DFT results

monoclinic TcMo2O8 (space group C2/m, monoclinic) by r2SCAN+rVV10 -> volume 13.2 Å³/atom
tetragonal In3Zn2Li2P5 (space group I-4m2, tetragonal) by r2SCAN+rVV10 -> volume 20.4 Å³/atom
orthorhombic NH4H2PSe2 (space group Cmme, orthorhombic) by r2SCAN+D4 -> volume 13.8 Å³/atom
Heusler-type Mn3Si by DFT (r2SCAN) -> volume 11.2 Å³/atom [experimental value: volume 11.67 Å³/atom (diffraction)]
Ni5Pd3 (space group P4/mmm) by DFT (r2SCAN) -> volume 12.3 Å³/atom
rhombohedral V3Ra2Cs2F12 (space group R-3, rhombohedral) by r2SCAN+U -> volume 17.5 Å³/atom
monoclinic Al4SrO7 (space group C2/c, monoclinic) by DFT (r2SCAN) -> volume 13.1 Å³/atom [experimental value: volume 13.03 Å³/atom (diffraction)]
tetragonal SnHgRb2Te4 (space group I-42m, tetragonal) by r2SCAN+rVV10 -> volume 35.8 Å³/atom [experimental value: volume 35.31 Å³/atom (100 K, diffraction)]
cubic Al4YEu (space group F-43m, cubic) by DFT (r2SCAN) -> volume 20.9 Å³/atom
tetragonal Tl2SiKrF6 (space group I4/mmm, tetragonal) by DFT (r2SCAN) -> volume 18.7 Å³/atom
Fe3CrO4(OH)4 (space group R3m) by r2SCAN+rVV10 -> volume 9.1 Å³/atom
tetragonal Ga2MgGeN4 (space group I-42m, tetragonal) by hybrid DFT (HSE06) -> volume 11.5 Å³/atom
orthorhombic OsScB2 (space group Pnma, orthorhombic) by DFT (r2SCAN) -> volume 11.3 Å³/atom
CuMgScS3 (space group R3m) by r2SCAN+rVV10 -> volume 18.0 Å³/atom
hexagonal Ir3ScB4 (space group P6_3/m, hexagonal) by r2SCAN+rVV10 -> volume 10.7 Å³/atom [experimental value: volume 10.69 Å³/atom (diffraction)]
HgAl2S4 (space group I-4) by DFT (r2SCAN) -> volume 22.9 Å³/atom [experimental value: volume 22.07 Å³/atom (diffraction)]